Pb2Pt2SSe3 (P4mm) | PBEsol | mean atomic volume 21.9 A^3/atom
AlB$_{8}$ (P$\bar{3}$m1) | r2SCAN | mean atomic volume 7.9 A^3/atom
ZnBe$_{3}$Mo$_{4}$N$_{8}$ (Cm) | PBEsol | mean atomic volume 9.1 A^3/atom
Ba4TeSI2 (P2/m) | PBEsol | mean atomic volume 38.3 A^3/atom
RhMo$_{7}$(P$_{2}$O$_{7}$)$_{8}$ (P$\bar{1}$) | r²SCAN+U | mean atomic volume 12.8 A^3/atom
Nb$_{4}$TlS$_{2}$ (I4/mmm) | r2SCAN | mean atomic volume 19.7 A^3/atom
Mg$_{3}$HfRh$_{8}$ (P3m1) | PBEsol | mean atomic volume 15.6 A^3/atom
Cd$_{5}$S$_{3}$SeTe (Imm2) | PBEsol | mean atomic volume 27.1 A^3/atom
K$_{3}$Ag$_{3}$SbAs (R3m), P = 3 GPa | HSE06 | mean atomic volume 27.3 A^3/atom
InAl$_{4}$NP$_{4}$ (R3m) | r2SCAN | mean atomic volume 19.3 A^3/atom
NaBiP2S6 (P1) | r2SCAN | mean atomic volume 22.8 A^3/atom
C14 HfAl$_{2}$ (P6$_{3}$/mmc) | PBEsol | mean atomic volume 16.9 A^3/atom
Co$_{2}$PbGe$_{2}$ (P$\bar{3}$m1) | PBEsol | mean atomic volume 15.9 A^3/atom
EuGe3 (P63/mmc) | PET-OMat-S (machine-learned potential) | mean atomic volume 22.0 A^3/atom
ErCoC (P4$_{2}$/mmc) | r2SCAN | mean atomic volume 14.8 A^3/atom
C$_{7}$H$_{5}$Br$_{2}$NO$_{2}$ (P$\bar{1}$), +1.5% [001] uniaxial strain | r²SCAN+D3(BJ) | mean atomic volume 12.1 A^3/atom; vs expt.: unstrained C7H5Br2NO2 (P-1): volume = 12.35 Å³/atom (293 K, diffraction)
TlLa$_{2}$InO$_{6}$ (P2$_{1}$/c) | HSE06 | mean atomic volume 14.5 A^3/atom
Ba$_{2}$Mg$_{7}$F$_{18}$ (P$\bar{1}$) | r2SCAN | mean atomic volume 12.2 A^3/atom
WO3 (P63cm) | r2SCAN | mean atomic volume 15.1 A^3/atom; vs expt.: WO3 (P21/c): volume = 13.22 Å³/atom (diffraction)
Rb$_{2}$Pd$_{2}$Hg (R$\bar{3}$m) | r²SCAN+rVV10 | mean atomic volume 38.8 A^3/atom
AgReO$_{3}$ (Pn$\bar{3}$) | r2SCAN | mean atomic volume 13.1 A^3/atom
DyZr$_{2}$ (Cmcm) | r2SCAN | mean atomic volume 25.8 A^3/atom
CaPdCu$_{4}$ (F$\bar{4}$3m) | r2SCAN | mean atomic volume 14.4 A^3/atom
C$_{8}$H$_{7}$ClN$_{2}$ (C2/c) | r²SCAN+rVV10 | mean atomic volume 10.6 A^3/atom